DFT results

Within r2SCAN, intermetallic Sc2Mg3Ag (Pmm2) is found to have a Bader partial charge averaged over Sc sites of 1.01 e and a Bader partial charge averaged over Ag sites of -2.41 e. Hole transport in barium tin sulfide BaSnS3 (Pnma) was studied in r²SCAN with spin–orbit coupling (remark: The undoped crystal's own electrons and holes change the coefficient by 10 μV/K or more up to 10¹⁸ per cm³ at 900 K, and the second set's often at heavier doping and lower temperature too. Those values hang on the gap, and on giving electrons and holes the same relaxation time. r2SCAN usually makes a gap too narrow), where its Seebeck coefficient at 300 K and a carrier concentration of 1e+18 cm⁻³ equals 620 μV K⁻¹, its Seebeck coefficient at 300 K and a carrier concentration of 1e+19 cm⁻³ equals 423 μV K⁻¹, its Seebeck coefficient at 300 K and a carrier concentration of 1e+20 cm⁻³ equals 229 μV K⁻¹ and its Seebeck coefficient at 300 K and a carrier concentration of 1e+21 cm⁻³ equals 58 μV K⁻¹. Within r²SCAN+rVV10 and r²SCAN, C4H8BNaO4 (C2/c) is found to have a Fröhlich α (electrons) of 3.72, a binding energy of the electron polaron of 167 meV, a Fröhlich coupling constant α for holes of 5.40, a hole polaron binding energy of 247 meV and a ⟨ħω_LO⟩ of 43 meV. Within r2SCAN, intermetallic Mg2RuSn (P63/mmc) is found to have a total magnetic moment per atom of 0.0 μB per atom. In the lab, NaInO2 (R-3m) shows a = 3.235 Å (rhombohedral delafossite, hexagonal setting). Within optB86b-vdW, sodium indate (R-3m) is found to have an a-axis lattice constant of 3.257 angstrom and a c lattice constant of 16.383 angstrom. LiNbO3-type zinc tin trioxide (R3c) was studied in r²SCAN with spin–orbit coupling, where its spin splitting ΔE_VB equals 0.00 meV and its conduction band spin-splitting energy equals 0.00 meV. Within r2SCAN, intermetallic MgPdIn5 (P4/mmm) is found to have a partial DOS of Pd 4d states at E_F per eV and Pd atom of 0.19, a partial DOS of In 5s states at E_F per eV and In atom of 0.14 and a partial DOS of In 5p states at E_F per eV and In atom of 0.30. the strontium nickel rhodium oxide Sr2NiRhO6 (Fm-3m) was studied in r²SCAN+U, where its energy above the convex hull equals 6 meV per atom and its D_calc equals 5.98 g/cm³. Within r2SCAN, Cu substituting for Ni (5-fold site) in HfTi2Ni2Si3 (Pm) (1 in 8) is found to have a density of states within about 0.4 eV of the Fermi energy of 0.771 states/eV per atom. Within HSE06, Ag1 Cl1 F1 (C2/c) is found to have a computed bandgap of 1.6 eV. Within r²SCAN+U, Fe1 La1 Mn1 O6 Sr1 (Pmma) is found to have an average atomic basin volume of strontium from Bader analysis of 15.1 Å3, an average atomic basin volume of lanthanum from Bader analysis of 17.2 Å3, an average atomic basin volume of manganese from Bader analysis of 6.7 Å3, an average atomic basin volume of iron from Bader analysis of 7.0 Å3 and an average atomic basin volume of oxygen from Bader analysis of 11.7 Å3. Within r²SCAN with spin–orbit coupling, Ag1 Ba1 S1 Se2 Y1 (Cmcm) is found to have an undoped electrical conductivity over relaxation time at 900 K of 0.00017 ×10¹⁸ per Ω m s. P3121 Te(10-10) on P4/nmm BiOF(001) was studied in r²SCAN+rVV10, where its work of separation (WoS) equals 0.29 J m-2, its minimum atom–atom distance between film and substrate equals 2.89 angstrom and its interfacial dipole equals -0.11 eV. CdCl2 on PtTe2 was studied in r²SCAN+rVV10 with HSE06 band edges (remark: this method failed a lab check: barrier for holes), where its valence band offset E_v(bottom layer) − E_v(top layer) equals 4.36 eV. Within r²SCAN shifted to the HSE06 gap, BaCuAlP2 (Cmme) is found to have a computed offset of the absorption onset above the band gap of 0.56 eV, a direct absorption edge (α = 10 μm⁻¹) of 2.21 eV, an optical absorption coefficient for vertical transitions at a wavelength of 589 nm of 9.6 per μm and a photovoltaic efficiency limit of a 0.5 μm film from direct optical transitions of 17.1 %. the lanthanum platinum antimonide La5PtSb2 (Pbam) was studied in r²SCAN+rVV10, where its elastic constant C44 equals 40.2 GPa, its elastic constant C55 equals 35.6 GPa and its elastic constant C66 equals 20.9 GPa. Within HSE06, KGdSiSe4 (P21) is found to have a computed E_g^dir of 3.16 eV. Within r²SCAN+rVV10, the lithium lead actinium telluride LiPbAcTe3 (P21/m) is found to have a number of electrons in occupied 5s states per Te atom of 1.7, a band center ε_5s − E_VBM of occupied Te states of -10.27 eV, a number of electrons in occupied 5p states per Te atom of 4.6 and a band center ε_5p − E_VBM of occupied Te states of -1.72 eV. Within r²SCAN with spin–orbit coupling, Cl1 H1 Sc1 (R-3m) (remark: The undoped crystal's own electrons and holes change the coefficient by 10 μV/K or more up to 10²⁰ per cm³ at 300 K, up to 10²¹ at 600 K and up to 10²¹ at 900 K, and the second set's often at heavier doping and lower temperature too. Those values, of which some even have their sign reversed, hang on the overlap, and on giving electrons and holes the same relaxation time. r2SCAN can close a real gap. HSE06 gives these bands no gap) is found to have a σ_a/τ (undoped, 300 K) of 58 ×10¹⁸ per Ω m s, a σ_a/τ (undoped, 600 K) of 60 ×10¹⁸ per Ω m s, a σ_a/τ (undoped, 900 K) of 63 ×10¹⁸ per Ω m s, a relaxation-time-normalized electrical conductivity of the undoped crystal parallel to the c axis at 300 K of 0.41 ×10¹⁸ per Ω m s, a relaxation-time-normalized electrical conductivity of the undoped crystal parallel to the c axis at 600 K of 0.29 ×10¹⁸ per Ω m s and a relaxation-time-normalized electrical conductivity of the undoped crystal parallel to the c axis at 900 K of 0.24 ×10¹⁸ per Ω m s. intermetallic Co3Pt2Ga8 (Cmmm) was studied in r2SCAN, where its G equals 54.7 GPa, its Young modulus equals 145 GPa, its Poisson's coefficient ν equals 0.33, its D_calc equals 9.65 g/cm³ and its B equals 141 GPa. the calcium gadolinium oxide CaGd4O7 (P-1) was studied in r2SCAN, where its electron DOS mass m_de equals 0.81 m_e, its conduction band effective density of states N_c at 300 K equals 1.8e+19 cm^-3, its gap to the next-higher conduction band in the same spin channel equals 0.12 eV, its absolute energy difference between the majority- and minority-spin conduction band edges equals 0.04 eV, its effective hole mass equals 12 m_e and its density of states effective mass of holes equals 4.7 m_e. Within r2SCAN, the barium neodymium platinum oxide BaNd2PtO5 (P4/mbm) (for T = 300 K) is found to have a cubic anharmonic force as a percentage of the harmonic force at classical thermal displacements of 15, a four-phonon percentage of the total scattering rate of heat-carrying phonons of 11 and a coherences' conductivity κ_C as a percentage of total lattice thermal conductivity of 14. a Nb2Se3(10-1)/TbN(100) stack was studied in r²SCAN+rVV10, where its minimum atom–atom distance between film and substrate equals 2.91 angstrom and its interfacial dipole equals 1.28 eV. Ca3 N8 O6 P6 (P-3) was studied in r2SCAN, where its effective mass of electrons equals 1.10 m_e.